Simulation summary

Formula	Symmetry	Case	experimental value	Method	Remark	Result
MgMn2F6	R-3	-	-	r2SCAN+U	-	dE_g/dP 4.3 meV/GPa; calculated band gap volume deformation potential -0.08 eV; calculated dE_g^dir/d ln V 0.07 eV; volume scaling exponent of the magnetic moment 0.00; bulk modulus under hydrostatic loading 18.5 GPa
N-Nb2O5	C2/m, #12	-	Nb2O5 (C2/c): volume 11.91 Å³/atom (diffraction)	HISS	-	mean atomic volume 13.8 Å³/atom
La3Rh7Ge2	R-3m, #166	-	-	r2SCAN	-	Ge 4s electron count per atom (filled states) 1.3; mean energy of the filled germanium 4s states measured from the Fermi level -9.54 eV; Ge 4p electron count per atom (filled states) 2.6; mean energy of the filled germanium 4p states measured from the Fermi level -4.15 eV
Hg2Mg4S3Se3	P3m1	-	-	SOGGA	-	elastic constant C13 38.80 GPa; elastic constant C33 79.95 GPa; elastic constant C44 13.02 GPa; ν_VRH 0.373; v_L (polycrystal) 4.023 km s⁻¹; transverse sound velocity v_t of the polycrystalline aggregate 1.811 km s⁻¹
YScW2N6	C2/c, #15	-	-	r2SCAN	-	vibrational frequency with the highest IR intensity 730 cm⁻¹; maximum IR mode intensity 5224 km/mol; total infrared intensity 18634 km/mol; highest polar longitudinal optical phonon frequency 1054 cm⁻¹
Hf2TiRu3Fe3Pb3	Imm2, #44	-	-	optB86b-vdW	-	mean density of states in a window of roughly ±0.4 eV centred on E_F 0.480 states/eV per atom
NiCu5Ga2	Pbam, #55	-	-	r2SCAN	-	unscreened Drude plasma frequency ħω_p 6.51 eV; unscreened plasma energy (minimum over polarisation directions) 6.28 eV; energy of the lowest plasmon mode 16.27 eV; Q_LSP (−ε′/ε″) at 633 nm 0.51; opaque-surface solar absorptance α_sol 27 %; luminous transmittance of a 10 nm thick film 27 %
ferroelectric LiNbO3	-	biaxial ε_∥ = +1%, (0001) plane	unstrained LiNbO3 (R-3): highest zone-centre phonon 738 cm⁻¹ (powder, Raman scattering)	r2SCAN	without LO-TO splitting	highest optical phonon frequency at Γ 885 cm⁻¹
Fe2Co3Ga	P-62m, #189	double counting: fixed, bands: r2scan, kelvin: 600, wavelength: 5000	-	r2SCAN+DMFT at 600 K with a fixed double counting, paramagnetic, from the conductivity under 0.5 eV	-	DMFT plasma energy from the partial conductivity sum rule with a cutoff of 0.5 eV 4.92 eV
NbCo2Ru	P4/mmm, #123	-	-	r2SCAN with spin–orbit coupling	-	orbital contribution to the Co magnetic moment with spins oriented along the c axis 0.069 Bohr magnetons; orbital moment μ_L of Co for spins parallel to the a axis 0.065 Bohr magnetons
Al6NP3As2	Pm, #6	-	-	MACE-MPA-0+D3(BJ) (machine-learned potential)	-	E_f -0.56 eV/atom
ordered CaTe0.8Se0.2	Immm, #71	temperature: 600 K	-	r2SCAN+rVV10	-	phonon frequency below which 50% of the heat is carried for a grain size of 100 nm 61 cm⁻¹; phonon frequency below which 90% of the heat is carried for a grain size of 100 nm 94 cm⁻¹
Sr3BiP	Pnma, #62	-	-	r2SCAN+rVV10	-	mean phonon frequency ⟨ω⟩ for Sr atoms 101 cm⁻¹; mean phonon frequency ⟨ω⟩ for Bi atoms 59 cm⁻¹; mean phonon frequency ⟨ω⟩ for P atoms 225 cm⁻¹
ZrGa2	P6/mmm, #191	-	-	MACE-MPA-0 (machine-learned potential)	-	frequency of the lowest Γ-point optical mode (negative values denote imaginary frequencies) -28.49 cm⁻¹
CdGa4P4S	R3m	In on Cd's site, in the growth that favours it most	-	r2SCAN with HSE06 band edges	further charges may be stable	E_form (E_F at midgap) 0.26 eV
ordered Ba0.5Ca0.5Ga2O4	Imm2, #44	substitutional Co impurity at the Ga site (Co_Ga)	-	r2SCAN with HSE06 band edges	further charges may be stable	(2+/+) level's depth below the conduction band minimum 4.73 eV; (+/0) level relative to the valence band maximum 1.89 eV; (+/0) level's depth below the conduction band minimum 3.03 eV; (0/-) level relative to the valence band maximum 3.44 eV; (0/-) level's depth below the conduction band minimum 1.49 eV
GaS	P-6m2, #187	H interstitial (H_i)	-	HSE06	-	(+/-) level relative to the valence band maximum 1.30 eV; (+/-) level's depth below the conduction band minimum 1.10 eV
W2MoTe2Se4	P3m1, #156	-	-	r2SCAN+rVV10	-	energy above the hull (EAH) 66 meV atom⁻¹; crystal binding energy relative to isolated atoms 4.74 eV/atom; volumetric mass density 8.34 g/cc; E_form (SOC) -0.426 eV/atom
CaAuAl	Pnma	-	-	r2SCAN	-	transition temperature T_c calculated with μ* set to 0.10 0.00 K; transition temperature T_c calculated with μ* set to 0.16 0.00 K
GaSb0.378P0.622	F-43m	random alloy	-	HSE06	-	calculated fundamental gap including spin–orbit effects 1.41 eV; calculated bandgap bowing coefficient b 2.44 eV; band gap bowing with SOC 2.56 eV
Pt3Al	Pm-3m	-2.25% uniaxial strain along [111], other dimensions held	-	HSE06	-	frequency of the lowest Γ-point optical mode (negative values denote imaginary frequencies) 107.4 cm⁻¹
Ga2IrO6	C2	-	-	r2SCAN	-	volumetric mass density 7.74 g/cc; E_compound − E_competing phases 99 meV atom⁻¹; crystal binding energy relative to isolated atoms 4.70 eV/atom
PbBiCu4FeS6	Pmc21, #26	-	-	r2SCAN	-	AFM ordering temperature (T_N) 231 K; T_ord (mean field) 701 K; θ_CW -676 K; total magnon bandwidth W_mag 83 meV; spin-wave velocity along the fastest direction 47 km s⁻¹; slowest spin-wave velocity v_sw 4.8 km s⁻¹
ordered Ba0.5Sr0.5O	P-6m2, #187	-	-	r2SCAN	-	length of lattice vector a 3.667 Å; lattice constant c 6.433 Å